Calculations on S on Cd's site in MgCd4S5 (R3m) (site 3a at 0 0 0.4) with r2SCAN+rVV10 with HSE06 band edges yield an emission bandwidth at 300 K for hole capture by a center of charge -2 of 0.36 eV. Calculations on P42/mnm MoO2(100) on R-3m GeSb2Te4(0001), fit 2 with r2SCAN+rVV10 yield a shortest interfacial contact distance of 3.03 Å and an interface dipole potential step ΔV of 0.574 eV. Calculations on the Mössbauer signal from 121Sb nuclei in Au3GeSb (C2/m) with DFT-r2SCAN yield a Sb isomer shift relative to InSb of -1.71 mm/s, a Sb quadrupole coupling constant of -3.89 mm/s, a Vzz(Sb) of 8.88 ×10²¹ V/m² and an asymmetry parameter of the electric field gradient at Sb of 0.90. Calculations on ICl (P21/c) with r2SCAN+D3(BJ) yield an average volume per atom of 34.4 A^3/atom. Measurements on ICl (P21/c) find a volume of 35.72 Å³/atom (diffraction). With r2SCANh, we obtain for CuZn3InS5 (C222_1) a calculated minimum direct band gap of 2.06 eV, a calculated band-gap energy (incl. SOC) of 2.05 eV, a density ρ of 4.39 g cm⁻³ and an E_compound − E_competing phases of 4 meV per atom. Calculations on LaMgSiH (P4/nmm) with DFT-r2SCAN yield a Mg quadrupolar coupling magnitude of 1.70 MHz, a position of the highest-frequency peak in the magnesium NQR spectrum of 0.511 MHz, a Vzz(Si) of 1.76 ×10²¹ V/m², an asymmetry parameter of the electric field gradient at Si of 0.00, a Vzz(H) of -0.16 ×10²¹ V/m² and an asymmetry parameter of the electric field gradient at H of 0.00. Calculations on RbNa2ScCl6 (C2) with r2SCAN+rVV10 yield a Sc–Cl nearest-neighbor distance of 2.50 Å, a Na–Cl nearest-neighbor distance of 2.75 Å and a Rb–Cl nearest-neighbor distance of 3.28 Å. With DFT-r2SCAN, we obtain for PdPt2 (I4/mmm) a Pd 4d PDOS per atom integrated over occupied states of 9.2, a centroid of the occupied Pd 4d PDOS (EF = 0) of -2.83 eV, a Pt 5d PDOS per atom integrated over occupied states of 8.9 and a centroid of the occupied Pt 5d PDOS (EF = 0) of -3.27 eV. Calculations on amorphous Ti80Nb14Pb6 oxide with r2SCAN+rVV10 (remark: a learned potential made the glass; this method failed its lab check; its conductivities tend to be low) yield a κAF(100 K) of 0.463 W/m·K, a κAF(150 K) of 0.687 W/m·K, a κAF(200 K) of 0.850 W/m·K, a κAF(250 K) of 0.967 W/m·K, a κAF(400 K) of 1.16 W/m·K and a κAF(500 K) of 1.22 W/m·K. Calculations on MgRu2O6 (P-31m) (at 300 K) with DFT-r2SCAN yield a frequency below which phonons contribute 50% of κL in 100 nm grains of 95 cm^-1 and a frequency below which phonons contribute 90% of κL in 100 nm grains of 270 cm^-1. With SCAN+rVV10, we obtain for Sc2S3 (R-3) (P = 1.5 GPa) an average volume per atom of 21.1 A^3/atom. With MEAM (force field), we obtain for Pt5Al (P-62m) a polycrystalline shear modulus in the Voigt-Reuss-Hill approximation of 80.24 GPa, an E_VRH of 219.6 GPa, a single-crystal elastic constant C11 of 398.3 GPa, a single-crystal elastic constant C12 of 228.6 GPa, a single-crystal elastic constant C13 of 216.0 GPa and a single-crystal elastic constant C33 of 385.2 GPa.